According to r2SCAN+SOC, holes in LiYGa4 in P-6m2 (remark: The undoped crystal's own electrons and holes change the coefficient by 10 μV/K or more up to 10²⁰ per cm³ at 300 K, up to 10²⁰ at 600 K and up to 10²⁰ at 900 K, and the second set's often at heavier doping and lower temperature too. Those values, of which some even have their sign reversed, hang on the overlap, and on giving electrons and holes the same relaxation time. r2SCAN can close a real gap. HSE06 gives these bands no gap) has a S at carrier concentration 1e+18 cm⁻³ and T = 900 K of -34 uV/K, a S at carrier concentration 1e+19 cm⁻³ and T = 900 K of -33 uV/K, a S at carrier concentration 1e+20 cm⁻³ and T = 900 K of -25 uV/K and a S at carrier concentration 1e+21 cm⁻³ and T = 900 K of 41 uV/K.
At the r2SCAN level, Zr3In in Pm-3m shows a pressure coefficient of the highest-frequency mode of 3.6 cm-1/GPa, a mode Grüneisen parameter of the highest-frequency phonon of 2.00, a γ_min for phonon modes with ω ≥ 50 cm-1 of 1.13 and a bulk modulus B of 100 GPa.
At the r2SCAN level, AlRu3Sc3Ge2 in P-62m shows an absolute value of eQV_zz/h at the ruthenium nucleus of 66.9 MHz, a highest Ru NQR frequency of 20.0 MHz, a principal EFG component Vzz at the Al site of -0.20 ×10²¹ V/m², an EFG asymmetry parameter η at the Al site of 0.00, an absolute value of eQV_zz/h at the aluminum nucleus of 0.705 MHz and a highest Al NQR frequency of 0.212 MHz.
According to r2SCAN, cubic RbBH4 in F-43m has a shortest B–H distance of 1.22 Å and a shortest Rb–H distance of 2.93 Å.
At the r2SCAN+rVV10 with HSE06 band edges level, a substitutional Li impurity at the Mg site (Li(Mg)) in Mg2Na14Te9 in P-3 (remark: further charges may be stable) shows a no-phonon line energy for electron trapping by the defect in charge state 0 of 1.94 eV, a lattice relaxation energy for electron capture by the 0 charge state of 0.57 eV, an average vibrational quantum for electron capture by a centre of charge 0 of 22 meV, a lower bound on the Huang–Rhys factor S for electron capture in charge state 0 of 26.1, a classical NMP barrier (e⁻ capture, initial charge state 0) of 0.83 eV and a PL band maximum ħω_max for radiative capture of a CBM electron in charge state 0 of 1.37 eV.
According to HSE06, ZrCuKS3 in Cmcm has a calculated E_gap of 1.5 eV. Experiment gives it an optical gap of 1.4 eV (at an unstated temperature, by diffuse reflectance, on a powder).
According to r2SCAN+SOC, CB electrons in SnCuSbSe3 in P2_1/m (remark: The undoped crystal's own electrons and holes change the coefficient by 10 μV/K or more up to 10¹⁹ per cm³ at 600 K and up to 10²⁰ at 900 K, and the second set's often at heavier doping and lower temperature too. Those values hang on the gap, and on giving electrons and holes the same relaxation time. r2SCAN usually makes a gap too narrow. HSE06 gives these bands a gap of 0.66 eV) has a S at carrier concentration 1e+18 cm⁻³ and T = 300 K of -539 uV/K, a S at carrier concentration 1e+19 cm⁻³ and T = 300 K of -344 uV/K, a S at carrier concentration 1e+20 cm⁻³ and T = 300 K of -168 uV/K and a S at carrier concentration 1e+21 cm⁻³ and T = 300 K of -47 uV/K.
At the r2SCAN level, Ga3CoSc3Si2 in P-62m shows a 4p orbital population per Ga atom (occupied states) of 2.4, a band center ε_4p − EF of occupied Ga states of -4.06 eV, a 3p orbital population per Si atom (occupied states) of 3.1 and a band center ε_3p − EF of occupied Si states of -3.47 eV.
At the optPBE-vdW level, Ni12Pd2PtFe in Pmm2 shows a D(E) averaged from about 0.4 eV below to about 0.4 eV above EF of 1.456 states/eV per atom, a degree of spin polarisation around EF of -60.13 % and a maximum local spin moment of 2.845 μB.
According to HSE06, AuSiAs in R3m (-1.5% uniaxial strain along [11-20]) has a calculated E_gap of 1.2 eV.
According to r2SCAN, IrRhMgSc in F-43m (remark: metallic, and in good metals electrons carry most of the heat) has an electronic thermal conductivity κe at room temperature estimated using the Wiedemann-Franz law of 190 W/(m K), a bulk-to-shear modulus ratio of 2.10, a speed of sound (longitudinal) of 5.11 km s⁻¹, a speed of sound (transverse waves) of 2.75 km s⁻¹, a mean sound speed of 3.08 km s⁻¹, a TD of 366 K and a κph,min of 0.94 W/(m K).
At the r2SCAN+rVV10 level, the tetragonal SnF4(001)/tetragonal CuInSe2(110) interface shows a work of separation W_sep of 0.387 J/m^2, a shortest interfacial contact distance of 2.29 Å and a potential step due to the interface dipole of 1.85 eV.
At the r2SCAN+rVV10 level, the cubic YPd3(100)/rhombohedral InSe(0001) interface shows a shortest interfacial contact distance of 2.45 Å and a potential step due to the interface dipole of -1.41 eV.
At the r2SCAN level, In4Ni2MgSr in Amm2 shows an ωp of 4.37 eV, an rms band velocity at the Fermi level of 6.28 ×10⁵ m/s, a ρ0λ product of 17.2 ×10⁻¹⁶ Ω m², a smallest intraband plasma frequency of 3.82 eV, a largest intraband plasma frequency of 4.73 eV and a ρλ product along the best axis of 14.6 ×10⁻¹⁶ Ω m².
At the r2SCAN+rVV10 level, corundum-type Ta2Mg4O9 shows a mean atomic volume of 11 Å^3/atom. Measurements on it find a volume of 10.82 Å³/atom (diffraction).
At the r2SCAN level, orthorhombic ZnGeN2 shows a mean atomic volume of 11 Å^3/atom. As measured, it has a volume of 11.40 Å³/atom (diffraction).
According to r2SCAN, InNaS2 in R-3m (at 300 K) has a lattice thermal conductivity κL in the a direction of 3.4 W/(m K), a κL along b of 3.4 W/(m K) and a κph ∥ c of 1.9 W/(m K).
At the r2SCAN level, Co6Ta5Hf2 in R-3m shows a mean Bader atomic volume of hafnium of 14.4 Å^3, a mean Bader atomic volume of tantalum of 15.9 Å^3 and a mean Bader atomic volume of cobalt of 13.7 Å^3.
At the HSE06 level, the Si 2p3/2 core level of La2SiO5 in P21/c shows a binding energy with respect to the top of the valence band of 98.11 eV.
According to r2SCAN, Zn2SiO4(100) in I-42m (top layer 2 O, then Zn2Si, from the bulk band edges) has a CBM depth below vacuum of 5.4 eV.
According to PBEsol, CsNaZn3O4 in Cm has a mean atomic volume of 14 Å^3/atom.
According to PBEsol, YCuNiP2 in I-4m2 has a lowest zone-centre optic mode frequency (negative when imaginary) of 83.06 cm⁻¹.
At the r2SCAN+rVV10 with HSE06 band edges level, a substitutional As impurity at the Se site (As(Se)) in RbBSe3 in P2_1/c (site 4e at 0.44 0.68 0.68) shows a no-phonon line energy for electron trapping by the defect in charge state 0 of 1.62 eV, a lattice relaxation energy for electron capture by the 0 charge state of 0.89 eV, an average vibrational quantum for electron capture by a centre of charge 0 of 18 meV, a lower bound on the Huang–Rhys factor S for electron capture in charge state 0 of 48.7, a classical NMP barrier (e⁻ capture, initial charge state 0) of 0.15 eV and a PL band maximum ħω_max for radiative capture of a CBM electron in charge state 0 of 0.73 eV.
According to r2SCAN+U shifted to the HSE06 gap, orthorhombic perovskite FeSmO3 has a long-wavelength refractive index of 2.20, a high-frequency dielectric constant of 4.84, a refractive index at a wavelength of 589 nm of 2.28, a long-wavelength Δn of 0.035, a 589 nm birefringence of 0.041 and an Abbe number of 19.